First-principles data

| Formula | Space group | Case | Functional | Remark | Volume [Å³ per atom] | expt. |
|---|---|---|---|---|---|---|
| cubic BaTiO3 | No. 221 | - | r2SCAN+rVV10 | - | 12.6 | volume 13.61 Å³/atom (diffraction) |
| delafossite CoPdO2 | - | - | r²SCAN | - | 10.2 | - |
| Ru6Ta5MoNi4 | Fmm2 | - | r²SCAN | - | 14.3 | - |
| Mg2NiZn2 | No. 15 | - | r²SCAN | - | 15.8 | - |
| beta-HgS | - | ε_[001] = +0.5%, uniaxial | PET-MAD-S 1.6+D3(BJ) (machine-learned potential) | - | 25.7 | unstrained HgS (F-43m): volume 25.05 Å³/atom (diffraction) |
| Ce2Fe17H3 | No. 166 | - | r²SCAN | - | 12.2 | - |
| Y3AsTe2 | No. 164 | - | PBEsol | - | 26.6 | - |
| BaSrCo4P8 | P4/mmm | at 12 GPa | PBEsol | - | 15.2 | - |
| Cs3Pb2PaS6 | No. 12 | - | r2SCAN+rVV10 | - | 30.9 | - |
| La2Ir3ZnAs4 | P-4m2 | - | r²SCAN | - | 19.1 | - |
| Y2O3 | No. 178 | - | r²SCAN | - | 20.5 | Y2O3 (Ia-3): volume 14.90 Å³/atom (295 K, diffraction) |
| KB4N4 | No. 187 | - | r2SCAN+rVV10 | - | 17.9 | - |
| K4Ru2OBr10 | No. 139 | - | r2SCAN+rVV10 | - | 28.6 | - |
| SnGe2Si2 | Imm2 | - | optPBE-vdW | - | 24.8 | - |
| Ag3VSe4 | Imm2 | - | MACE-MPA-0 (machine-learned potential) | - | 27.8 | - |
| CsTlO2 | No. 194 | - | r²SCAN | - | 18.2 | - |
| SrZnNpO5 | No. 15 | - | r²SCAN | - | 15.2 | - |
| B1 InN | - | ε_[110] = -3%, uniaxial | optB88-vdW | - | 13.1 | unstrained InN (P63mc): volume 15.39 Å³/atom (diffraction) |
| LaNbVB6 | No. 38 | - | r²SCAN | - | 11.0 | - |
| beta-Cr3Al9Si | - | - | r²SCAN | - | 14.7 | - |
| NaSrB2S4 | I4/mcm | - | r²SCAN | - | 20.6 | - |
| LiCu2Si | No. 225 | - | PBEsol | - | 11.4 | volume 12.04 Å³/atom (diffraction) |
| TiPdSi2 | No. 123 | - | LDA | - | 13.6 | - |
| SrPtP6 | No. 12 | - | WC | - | 20.8 | - |
| YPtCu4 | F-43m | - | r²SCAN | - | 14.3 | - |
| MoFeCoPb | No. 216 | - | HSE06 | doubtful | 15.6 | - |
| 27R-SiC | - | (0001)-plane biaxial strain: -1.6% | PBEsol | - | 10.0 | unstrained SiC (27-layer polytype, R3m): volume 10.34 Å³/atom (diffraction) |
| Al | No. 217 | - | r²SCAN | - | 16.4 | Al (Fm-3m): volume 16.41 Å³/atom (diffraction) |
| LiCaCO3F | No. 187 | - | HSE06 | - | 13.1 | - |
| Hf2Pd2Au | Cmcm | - | LDA | - | 17.1 | - |
| Co2Sn | No. 194 | - | PET-OMat-S (machine-learned potential) | - | 13.9 | volume 12.62 Å³/atom (diffraction) |
| FeNi4SiTe2 | No. 160 | - | r²SCAN | - | 17.0 | - |